Simulation summary

Task: estimate the PBEsol result for RuPtO4 (I41md, no. 109).
Answer: DOS within ~0.4 eV of E_F 0.460 states/eV per atom

Task: estimate the r²SCAN+rVV10 result for MnSeS (C2/m).
Answer: monolayer electron affinity 5.28 eV, net magnetic moment of the monolayer 3 μB per formula unit, monolayer thickness excluding van der Waals radii 2.93 Å, center-to-center distance between adjacent layers in the bulk 5.93 Å and min. interlayer contact length 3.63 Å

Task: estimate the r²SCAN+rVV10 result for C18H30F2O2P2 (P-1, no. 2).
Answer: valence-band separation E_v1 − E_v2 0.26 eV

Task: estimate the r2SCAN result for a (10-10)-oriented Ti2BN surface (P63mc, no. 186).
Answer: specific surface energy 2.53 J/m²

Q: What does r²SCAN+rVV10 give for amorphous (Ta2O5)0.536(Nb2O5)0.2(ZrO2)0.182(Ga2O3)0.082 (remark: a learned potential made the glass)?
A: The material density is 6.374 g cm⁻³, the E is 87.520 GPa, the average cation coordination number is 5.590, the average bond distance is 1.977 Å and the ΔE_form is -2.963 eV per atom.

Task: estimate the PBEsol result for ZrAs (zirconium monoarsenide) (Fm-3m, no. 225).
Answer: logarithmic average phonon frequency ω_log 13.2 meV, London penetration depth λ_L in the clean limit 43 nm, clean-limit coherence length 110 nm, superconducting gap anisotropy on the Fermi surface 67 % and λ⟨ω²⟩ 188 meV²

Task: estimate the r2SCAN result for NdFe2P2 (I4/mmm, no. 139).
Answer: enthalpy of formation -0.87 eV per atom

Q: What does HSE06+D3(BJ) give for ordered NbTe0.75Se0.25S (Pm, no. 6) (remark: doubtful: it includes the strain energy of another functional's geometry)?
A: The energy of mixing ΔE_mix (reference states: NbSeS and NbTeS, both in space group R3m) is -6.890 meV per atom.

Task: estimate the PBEsol result for InSiO3 (P-31m).
Answer: m_e* 0.31 m_0

Task: estimate the r²SCAN+rVV10 result for NbInB (Cmcm, no. 63).
Answer: enthalpy of formation -0.39 eV per atom

Task: estimate the vdW-DF2 result for Pt2Cu3Ag3 (R-3m, no. 166) (SL with (m, n) = (1, 1)).
Answer: calculated energy band gap 0.00 eV

Q: What does a model fitted to full electron-phonon transport (PBEsol, on bands fitted to HSE06's) give for RbPrCdS3 (P63mc, no. 186) (carriers: electrons)?
A: The maximum n-type power factor (direction-averaged, from a model fitted to full matrix elements) is 2.1 μW/(cm K²).

Q: What does r²SCAN+rVV10 give for FeNi(101) (P4/mmm)/SrMg2Bi2(0001) (P-3m1) (remark: this method failed a lab check: work of separation)?
A: The interfacial work of separation is 1.84 J/m².

Task: estimate the r²SCAN+rVV10 result for KLiZrTe3 (P21/m, no. 11).
Answer: m_e* 0.75 m_0

Task: estimate the r2SCAN result for CsOCN (caesium cyanate) (Ima2, no. 46).
Answer: ΔE_hull 13 meV per atom, E_coh per atom 5.07 eV per atom and D_calc 3.40 g cm⁻³

Q: What does r2SCAN give for Zr4O (R-3, no. 148)?
A: The Zr 4d PDOS at E_F (states/eV/Zr atom) is 0.38 and the O 2p PDOS at E_F (states/eV/O atom) is 0.013.

Task: estimate the r²SCAN+rVV10 with HSE06 band edges result for SrF2(111) (Fm-3m) on top of MgI2(0001) (P-3m1).
Answer: E_v(SrF2) - E_v(MgI2) -2.50 eV and E_c(SrF2) - E_c(MgI2) 2.43 eV

Q: What does r²SCAN and r²SCAN+rVV10 give for Pd(O2)F2 (P-1, no. 2)?
A: The total (electronic + ionic) dielectric constant is 8.6.

Task: estimate the a hybrid's calculation of manganese's light (HSE06 ΔSCF on r²SCAN+U's structure, scaled to measurement) result for MgAl2GeN4 (I-42m, no. 121).
Answer: emission energy E_em of Mn²⁺ 2.044 eV

Task: estimate the r2SCAN result for GaAl3N3P (Amm2, no. 38) (uniaxial strain ∥ [010]: -1.5%, transverse dimensions constant) (remark: doubtful: the gap is so narrow that the bands may be crossed or inverted).
Answer: calculated E_g^dir 0.043 eV

Q: What does r2SCAN give for Mn3Co4Al (Cmmm) (Cmmm order with 42% unlike pairs)?
A: The cell volume per atom is 11.4 Å³/atom.

Q: What does r²SCAN+rVV10 give for non-crystalline Nb-La-Bi-Si-O (cation ratio Nb:La:Bi:Si = 65:18:12:5) (remark: a learned potential made the glass)?
A: The ⟨Z*⟩ of Bi is 4.43 e, the ⟨Z*⟩ of La is 4.56 e, the ⟨Z*⟩ of Nb is 5.79 e, the ⟨Z*⟩ of O is -2.45 e and the ⟨Z*⟩ of Si is 3.94 e.

Task: estimate the r2SCAN result for a (110)-oriented LaScF6 surface (Fm-3m, no. 225) (top layer 2 F, then LaScF2).
Answer: E − E_VBM of occupied surface states 2.35 eV, bulk CBM minus lowest unoccupied surface-state energy 1.09 eV and average surface stress (f_xx + f_yy)/2 (positive in tension) 0.0 N/m

Q: What does r2SCAN give for Y4Ag3Sn (I4/mmm)?
A: The modulus of rigidity is 29.4 GPa, the E is 77.5 GPa, the Poisson's ratio (μ) is 0.32, the D_calc is 6.72 g cm⁻³, the K is 71.1 GPa and the universal anisotropy index A^U is 0.22.

Q: What does r2SCAN give for monoclinic Ga2S3 (Cc) (at 300 K)?
A: The phonon thermal conductivity is 8.0 W/mK, the k_L (no isotope scattering) is 8.0 W/mK, the κ_ph with boundary scattering for 100 nm grains is 4.0 W/mK, the thermal diffusivity of the lattice is 4.8 mm²/s, the C_V is 1.67 MJ/(m³ K) and the anharmonic phonon linewidth as a percentage of phonon frequency (weighted by heat capacity) is 1.0.

Task: estimate the r2SCAN result for Gd2Si2O7 (P21/c).
Answer: number of 5d electrons per gadolinium atom in filled states 1.1, occupied Gd 5d band centre relative to the VBM -2.69 eV, number of 4f electrons per gadolinium atom in filled states 7.1, occupied Gd 4f band centre relative to the VBM -1.99 eV, number of 3p electrons per silicon atom in filled states 0.9 and occupied Si 3p band centre relative to the VBM -3.86 eV

Task: estimate the r2SCAN result for NdBi2O4Br (P4/mmm, no. 123) (at T = 300 K).
Answer: percentage ratio of third-order to harmonic forces under classical thermal sampling 16, percent of heat-carrying phonon scattering due to four-phonon processes 14 and percentage of κ_lat carried by phonon coherences 3

Measurements on VF3 (R-3c) find a refractive index of 1.536 (at 589 nm, in the basal plane).
Q: What does r²SCAN+U shifted to the HSE06 gap give for VF3 (C2/c)?
A: The RI (long-wavelength limit) is 1.61, the ε_∞ is 2.60, the optical constant n at 589 nm is 1.65, the zero-frequency electronic birefringence Δn(0) is 0.080, the double refraction for 589 nm light is 0.116 and the constringence is 16.

Task: estimate the PBEsol + spin-orbit coupling result for In3SbTe2 (indium antimony telluride) (Immm, no. 71).
Answer: λ_ep 0.41, proportion of the total e-ph coupling strength λ carried by the three lowest-lying branches 17 %, superconducting T_c 0.22 K, superconducting critical temperature T_c (anisotropic calculation) 0.22 K, superconducting transition temperature from the McMillan formula 0.25 K and Allen-Dynes superconducting critical temperature 0.25 K

Task: estimate the SevenNet-0 (machine-learned potential) result for Zr6MnZn5 (Immm, no. 71).
Answer: cell volume per atom 18.4 Å³/atom

Task: estimate the PBEsol result for Re_In in InBi (indium monobismuthide) (P4/nmm, no. 129) (doped with 25% rhenium).
Answer: average bond length at the dopant site (12 nearest neighbors) 3.360 Å and per-atom volume change ΔV/V_0 -8.814 %

Task: estimate the r²SCAN + spin-orbit coupling result for CsYP4O12 (P21/c, no. 14).
Answer: energy separation of the spin-split valence bands 0.00 meV, linear spin-splitting coefficient for holes 0.00 eV Å, CB spin splitting 0.00 meV and conduction-band spin-splitting coefficient α 0.00 eV Å